DFT results

L21 Ru2HfSn by HSEsol -> E_f -0.89 eV/atom
ordered Hf0.5Ti0.5Ru (P4/mmm, No. 123) by mBEEF -> V/N 15.4 Å³ per atom
PbRuO3 (P21/m, No. 11), at a pressure of 8 GPa by LDA -> reciprocal of the direction-averaged inverse hole effective mass 0.509 m0
Dy3FeSi2 (Pnma) by r2SCAN (remark: 4f moments left out) -> largest local moment 2.31 μ_B, magnetization 0.10 T, absolute spin polarisation at the Fermi level 70 %, energetic preference for ferromagnetism over the lowest-lying alternative ordering 18 meV per magnetic atom
Fm-3m CaTe(100) with an I41/a ZrGeO4(001) overlayer by r2SCAN+rVV10 -> work of separation (WoS) 0.66 J/m2, shortest distance across the interface 2.14 Å, potential step due to the interface dipole 0.14 eV
PrFeO4 (C2/c, No. 15) by r2SCAN -> V/N 12.1 Å³ per atom
SrCa2Se3 (P-3m1, No. 164) by PBEsol -> c13 33.11 GPa, c33 83.64 GPa, c44 40.47 GPa, Poisson's ratio (Voigt–Reuss–Hill average) 0.232, longitudinal sound velocity v_l (polycrystalline) 4.711 km s⁻¹, transverse elastic wave velocity in the polycrystal 2.784 km s⁻¹
Tl2CdSiSe4 (I-42m, No. 121) by r2SCAN+rVV10 -> d_NN(Si–Se) 2.30 Å, d_NN(Cd–Se) 2.68 Å, d_NN(Tl–Se) 3.30 Å
CaPt2Ge2 (P4/nmm, No. 129) by r2SCAN -> V/N 18.8 Å³ per atom
BiTaO4 (P-1), C substituting for O (site 2 of 8), 6.25% C by r2SCAN -> total spin magnetic moment of the cell 2 μ_B
MgIn5Ga (P4/mmm, No. 123) by r2SCAN -> bandwidth of hyperbolic dispersion 0.00 eV, mean ε2 over 800–2500 nm (interband only, no Drude term) 75
CdSe (P63mc, No. 186) by HSE06 -> BTE-calculated a-axis lattice thermal conductivity κ_L at T = 300 K at the HSE06 level 7.61 W m⁻¹ K⁻¹, b-axis lattice thermal conductivity at 300 K (HSE06, phonon BTE) 7.61 W m⁻¹ K⁻¹, c-axis lattice thermal conductivity at 300 K from the Boltzmann transport equation with HSE06 6.37 W m⁻¹ K⁻¹, thermal-conductivity-weighted median phonon mean free path at 300 K from HSE06 BTE calculations 215.9 nm, average lattice thermal conductivity without isotope scattering at 300 K from the Boltzmann transport equation using HSE06 7.33 W m⁻¹ K⁻¹, four-phonon scattering rate normalized to the total rate for heat-carrying phonons at 300 K (BTE at the HSE06 level) 30.4 %; vs measured: CdSe (hexagonal, P63mc): thermal conductivity = 6.9 W/(m K) (single crystal, along c); CdSe (hexagonal, point group 6mm, P63mc): thermal conductivity = 6.2 W/(m K) (single crystal, in the basal plane, 293 K)
ordered Hf0.5Ti0.5Se2 (C2/m, No. 12) by r2SCAN+rVV10 -> mean Bader atomic volume of hafnium 12.8 Å³, mean Bader atomic volume of titanium 9.7 Å³, mean Bader atomic volume of selenium 29.9 Å³
AuIn (Pm-3m) by G₀W₀@r2SCAN -> hot-electron lifetime at 2 eV (G0W0) 11.6 fs, electron λ_inel (2 eV, G₀W₀) 18.6 nm, electron λ_inel (5 eV, G₀W₀) 4.5 nm, hot-hole lifetime at 2 eV (G0W0) 12.3 fs, inelastic mean free path (IMFP) of 2 eV holes from G₀W₀ 15.3 nm
ScWB3 (Cmcm, No. 63) by r2SCAN -> average net Bader charge per Sc atom 1.56 e, average net Bader charge per W atom 0.78 e, average net Bader charge per B atom -0.78 e
In5AuSb6 (C222, No. 21) by r2SCAN -> V/N 34.2 Å³ per atom
BaAg2In9 (P6/mmm, No. 191) by r2SCAN -> E_f -0.13 eV/atom
rock-salt AgBr (Fm-3m) by r2SCAN -> elastic tensor component C11 66.1 GPa, elastic tensor component C12 35.0 GPa, elastic tensor component C44 7.5 GPa; vs measured: C11 = 56.3 GPa (cubic, single crystal, 298 K), C12 = 33 GPa (rock-salt, single crystal, 300 K), C44 = 7.2 GPa (300 K)
Tl(0001)/monolayer GaS by r2SCAN+rVV10 with HSE06 band edges (remark: this method failed a lab check: a barrier's change between two contacts, against spectra) -> n-type SBH 0.314 eV, p-type SBH 2.96 eV
Bi2MnTiO6 (R3, No. 146), T = 300 K by r2SCAN+U -> a-axis phonon thermal conductivity κ_ph 2.4 W m⁻¹ K⁻¹, b-axis lattice thermal conductivity 2.4 W m⁻¹ K⁻¹, lattice part of the thermal conductivity along c 2.0 W m⁻¹ K⁻¹
BaO (Pm-3n) by HSE06 -> calculated band gap E_g 2.10 eV; vs measured: BaO (Fm-3m): band gap = 4.2 eV (single crystal)
LiBH4 (Ama2, No. 40), substitutional Ge on the B site, site fraction 1/8 by PBEsol -> total spin magnetic moment of the cell 1 μ_B, maximum local spin moment 0.167 μ_B
Zn6S2Te3Se (P1, No. 1) by SevenNet-l3i5+D3(BJ) (machine-learned potential) -> E_f -0.57 eV/atom
Pd8CuAu3 (P1) by r2SCAN -> mean Bader atomic volume of palladium 15.1 Å³, mean Bader atomic volume of copper 11.4 Å³, mean Bader atomic volume of gold 17.1 Å³